crystal & space group & system & theory & remark & result & experimental value \\
\hline
shandite (Ni$_3$Pb$_2$S$_2$) & - & - & DFT (r2SCAN) & - & calculated energy band gap 0.00 eV & - \\
Na$_2$PbSnO$_3$ & R3 & - & DFT (r2SCAN) & - & mass per unit volume 5.45 g cm⁻³; energy above the convex hull of competing phases 227 meV/atom & - \\
Li$_4$Ni$_3$NbO$_8$ & R-3m & - & DFT (r2SCAN) & the magnetic order is undecided & total magnetic moment per atom 0.31 μB/atom & - \\
KVHCl$_2$ & Cmcm & - & r2SCAN+U+rVV10 & - & total magnetic moment per atom 0.00 μB/atom & - \\
LaCu$_2$Al$_2$ & I4/mmm & - & DFT (r2SCAN) & - & cell volume per atom 18.6 Å³ per atom & - \\
NiCo$_2$O$_2$(BO$_3$) & P2/m & - & DFT (r2SCAN) & - & formation enthalpy -1.61 eV/atom & - \\
TlYS2 & P63/mmc & - & hybrid DFT (HSE06) & - & cell volume per atom 26.2 Å³ per atom & - \\
silver aluminum telluride & P4$_1$2$_1$2 & - & DFT (r2SCAN) & - & cell volume per atom 32.2 Å³ per atom & AgAlTe2 (I-42d): volume = 29.31 Å³/atom (diffraction) \\
Na$_2$FeCl$_4$ & Pbam & - & r2SCAN+U+rVV10 & - & calculated direct gap E$_g$^dir 3.49 eV & - \\
Na$_3$SCl & R3c & - & hybrid DFT (HSE06) & - & calculated direct gap E$_g$^dir 3.55 eV & - \\
ZrV$_2$O$_6$H$_2$ & P-3m1 & two-dimensional (2D) nanosheet, 1-layer & MACE-MPA-0+D3(BJ) (machine-learned potential) & - & cleavage energy E$_{cl}$ 0.10 J m⁻² & - \\
PtSTe & P3m1 & two-dimensional (2D) nanosheet, layer count 2 & PBE+D3(BJ) & - & cleavage energy E$_{cl}$ 1.06 J m⁻² & - \\